Laboratory data

By experiment, one obtains for B10H14S (P212121, Z = 4, 150 K, diffraction) a unit cell volume of 978.4 Å³. Measurements on KPH2O4 (I-4, Z = 8, diffraction) yield a unit cell volume of 844.3 Å³. Measurements on V (Im-3m, 2 atoms per cell, diffraction) yield a unit cell volume of 27.76 Å³. Measurements on MgB2 (P6/mmm, Z = 1, polycrystal, 298 K, sintered 1100 C 1 h, XRD Rietveld refinement) yield a unit cell volume of 29.05 Å³. Measurements on EuNbO3 (cubic perovskite, Pm-3m, Z = 1) yield a unit cell volume of 65.35 Å³. By experiment, one obtains for YIr2Si2 (P4/nmm, Z = 2, powder XRD) a unit cell volume of 162.3 Å³. Measurements on Ga5Ni8Zn36 (cubic, P-43m, Z = 1, X-ray diffraction) yield a unit cell volume of 692.8 Å³. By experiment, one obtains for CeLiBi2 (tetragonal CeTX2 type, P4/nmm, 8 atoms per cell, 300 K, single crystal x-ray diffraction) a unit cell volume of 218.8 Å³. By experiment, one obtains for CaCu3Fe4O12 (Im-3, 40 atoms per cell) a unit cell volume of 388.5 Å³. Measurements on PuB4 (tetragonal, P4/mbm, 20 atoms per cell) yield a unit cell volume of 201.9 Å³. By experiment, one obtains for Cs5AsP4Se12 (P42/m, 44 atoms per cell, 100 K, diffraction) a unit cell volume of 1437 Å³. By experiment, one obtains for Eu2SO6 (C2/c, Z = 4, diffraction) a unit cell volume of 445.1 Å³. By experiment, one obtains for DyH3(CO2)3 (R3m, hexagonal axes, 39 atoms per cell, powder X-ray diffraction) a unit cell volume of 371.6 Å³. By experiment, one obtains for CsDyZnSe3 (Cmcm, 24 atoms per cell, 153 K, diffraction) a unit cell volume of 710.1 Å³. Measurements on MgNd (CsCl type, Pm-3m, Z = 1) yield a unit cell volume of 58.46 Å³. By experiment, one obtains for CaO (Fm-3m, 8 atoms per cell, room temperature or extrapolated to static limit) a unit cell volume of 109.9 Å³. By experiment, one obtains for KAg2AsO4 (I-42m, 16 atoms per cell, 293 K, diffraction) a unit cell volume of 246.8 Å³. By experiment, one obtains for C10H14B2Cl4N2O4Pt (P-1, Z = 1, 293 K, diffraction) a unit cell volume of 442.5 Å³. Measurements on NdFe4Al8 (ThMn12 type, I4/mmm, Z = 2, X-ray diffraction) yield a unit cell volume of 388.5 Å³. By experiment, one obtains for LaFe4Cu3O12 (Im-3, 40 atoms per cell, 300 K, diffraction) a unit cell volume of 410 Å³. By experiment, one obtains for Sr(NH2)2 (I41/amd, Z = 4) a unit cell volume of 324.2 Å³. By experiment, one obtains for K2Hg6S7 (P-421m, Z = 2) a unit cell volume of 777.6 Å³. By experiment, one obtains for CoS2 (pyrite, Pa-3, Z = 4) a unit cell volume of 169.7 Å³. Measurements on Sn4Pd (Ccce, 20 atoms per cell) yield a unit cell volume of 471 Å³. Measurements on MoF3 (R-3c, hexagonal axes, Z = 6, diffraction) yield a unit cell volume of 338.4 Å³. By experiment, one obtains for TmPO4 (zircon, I41/amd, 24 atoms per cell, powder XRD) a unit cell volume of 278.3 Å³. Measurements on H14C6NClO (P21, Z = 2, 293 K, diffraction) yield a unit cell volume of 419.6 Å³. By experiment, one obtains for PrO2 (Fm-3m, Z = 4, powder, X-ray diffraction) a unit cell volume of 156.9 Å³. Measurements on Cs4PbBr6 (R-3c, hexagonal axes, 66 atoms per cell, single crystal, single-crystal X-ray diffraction) yield a unit cell volume of 2810 Å³. Measurements on CuI (F-43m, Z = 4) yield a unit cell volume of 225.6 Å³. Measurements on Sr2Sc2B4O11 (P-1, 19 atoms per cell, diffraction) yield a unit cell volume of 220.4 Å³. Measurements on Ba2YCu3O7 (Pmmm, 13 atoms per cell, diffraction) yield a unit cell volume of 172.1 Å³.